{"compound": "CsMo₂Br₇", "space_group": "Fmm2", "method": "rev-vdW-DF2", "formation energy from the elements [eV/atom]": -0.82}
{"compound": "ordered AlSb₀.₂₅As₀.₇₅", "space_group": "P4̄3m", "method": "DFT (PBEsol)", "remark": "doubtful", "average ε∞": 10.57, "static refractive index n(0) averaged over directions": 3.252}
{"compound": "BaCo₄O₈", "space_group": "R3̄", "method": "r²SCAN+U", "V/N [A^3/atom]": 12.0}
{"compound": "AgBi₂Sb₂", "space_group": "P3̄m1", "system": "at 2 GPa", "method": "DFT (PBE)", "density of states N(E) averaged over approximately EF ± 0.2 eV [states/eV per atom]": 0.478}
{"compound": "KZnP", "space_group": "P6₃/mmc", "method": "HSEsol", "calculated VBM–CBM gap [eV]": 1.65}
{"compound": "GeSi5", "space_group": "P-1", "method": "HSE06@PBE", "calculated largest spacing between adjacent energy levels near the Fermi level [eV]": 1.178, "calculated E_gap (HOMO-LUMO) [eV]": 1.178}
{"compound": "PbO", "space_group": "Pnma", "method": "HSE06 hybrid DFT", "calculated VBM–CBM gap [eV]": 2.55, "lab value": "PbO (phase not stated): band gap 2.0 eV"}
{"compound": "Sr2BeAs2", "space_group": "Ibam", "method": "DFT (PBE)", "calculated VBM–CBM gap [eV]": 0.88}
{"compound": "MnFeTe2", "space_group": "Pccm", "method": "r²SCAN+rVV10", "formation energy from the elements [eV/atom]": -0.29}
{"compound": "β-lanthanum metal", "system": "-1% biaxial strain in the (001) plane", "method": "CHGNet 0.3.0 (machine-learned potential)", "V/N [A^3/atom]": 37.7, "lab value": "unstrained La (Fm-3m): volume 37.13 Å³/atom (diffraction)"}
{"compound": "hexagonal Laves phase ZrOs₂(101̄2) slab", "method": "DFT (PBE)", "electron work function [eV]": 4.09}
{"compound": "RbBeAs", "space_group": "C2/m", "method": "HSE06 hybrid DFT", "V/N [A^3/atom]": 26.7}
{"compound": "Ga-doped Ge (10^20.07 cm⁻³) grown at 800 °C", "method": "VASP (PBEsol)", "log10 of the hole concentration in cm⁻³": 20.07}
{"compound": "Al3BN2P2", "space_group": "P-4m2", "method": "DFT-LDA", "remark": "doubtful: the gap is so narrow that the bands may be inverted", "CBM effective mass [mₑ]": 0.36}
{"compound": "uranyl dihydroxide", "space_group": "P2₁/c", "method": "r²SCAN+rVV10", "density [g/cm^3]": 5.75, "energy above the convex hull of competing phases [meV atom⁻¹]": 13, "cohesion energy [eV/atom]": 5.46, "lab value": "UO2(OH)2 (β, Pbca): density 5.73 g/cm³"}
{"compound": "VMoO5", "space_group": "P4/n", "method": "r²SCAN+U", "density [g/cm^3]": 4.01}
{"compound": "TiGeSi", "space_group": "Fdd2", "method": "DFT (PBEsol)", "V/N [A^3/atom]": 14.6}
{"compound": "B2 MgAg", "space_group": "Pm-3m", "method": "PET-OMAD-S (machine-learned potential)", "bulk modulus K [GPa]": 67, "lab value": "bulk modulus 66.2 GPa (single crystal, 250 K, adiabatic)"}
{"compound": "Ba2La2Rh7", "space_group": "P-3m1", "method": "DFT (PBE)", "formation energy from the elements [eV/atom]": -0.36}
{"compound": "ordered ZnS₀.₅Te₀.₅", "space_group": "R3m", "method": "DFT (PBEsol)", "elastic constant C33 [GPa]": 116.1, "elastic constant C44 [GPa]": 23.36, "ν (Hill average)": 0.304, "longitudinal sound speed in the polycrystalline material [km/s]": 4.351, "polycrystalline shear wave velocity [km/s]": 2.310, "Debye temperature ΘD from the average sound velocity [K]": 268.6}
{"compound": "RaAl₆Ge₂", "space_group": "I4/mmm", "method": "phonons alone in r²SCAN, at 300 K", "electronic mean free path ℓ at T = 300 K calculated with r²SCAN [nm]": 9.2}
{"compound": "MnFeO2(OH)2", "space_group": "Cc", "method": "r²SCAN+U", "maximum local magnetic moment [μB]": 3.92, "saturation magnetization [T]": 0.00, "energy by which FM order is favored over the best competing order [meV per magnetic atom]": -97.7}
{"compound": "CsRbSnIBr5", "space_group": "Imm2", "method": "DFT-LDA", "formation energy from the elements [eV/atom]": -1.52}
{"compound": "Rb₃MnF₇", "space_group": "P4/mbm", "method": "r²SCAN+U", "density [g/cm^3]": 3.93, "energy above the convex hull of competing phases [meV atom⁻¹]": -1}
{"compound": "ordered Sc₀.₅In₀.₅N", "space_group": "P4/nmm", "system": "2 + 2 superlattice", "method": "PET-OMat-S (machine-learned potential)", "V/N [A^3/atom]": 12.3}
{"compound": "TbCrO4", "space_group": "I41/amd", "method": "r²SCAN+U", "density [g/cm^3]": 5.73, "energy above the convex hull of competing phases [meV atom⁻¹]": -13}
{"compound": "MgCdZnO₃", "space_group": "P3m1", "system": "+1% biaxial strain in the (11-20) plane", "method": "DFT (PBEsol)", "remark": "doubtful", "static dielectric constant κ": 19.7}
{"compound": "rhombohedral diantimony tritelluride(0001) slab", "method": "PET-MAD, on a structure that it relaxed and DFT didn't", "E_ads(O) (MLIP relaxation and energy) [eV]": 1.89}
{"compound": "B3 beryllium telluride", "system": "+0.8% biaxial strain in the (001) plane", "method": "LAK", "V/N [A^3/atom]": 23.6}
{"compound": "Li₂BeO₂", "space_group": "P3̄m1", "system": "gap: HSE06, wavelength: 589, thickness: 500", "method": "r²SCAN+rVV10 with independent particles and HSE06's gap, at 589 nm", "refractive index n at 589 nm (below the direct band gap)": 1.75, "birefringence at 589 nm (if below the direct band gap)": 0.030}
{"compound": "TiTaIr2", "space_group": "P4/mmm", "method": "DFT (PBEsol)", "density of states N(E) averaged over approximately EF ± 0.2 eV [states/eV per atom]": 0.657, "Fermi velocity averaged over the Fermi surface [10⁵ m/s]": 4.187, "shear modulus (VRH average) [GPa]": 108.8, "VRH Young's modulus [GPa]": 288.4, "elastic constant C11 [GPa]": 463.1, "elastic constant C12 [GPa]": 140.0}
{"compound": "monocalcium dialuminate", "space_group": "C2/c", "method": "a hybrid's calculation of manganese's light (HSE06 ΔSCF on r²SCAN+U's structure, scaled to measurement)", "Eem(Mn²⁺) [eV]": 2.24}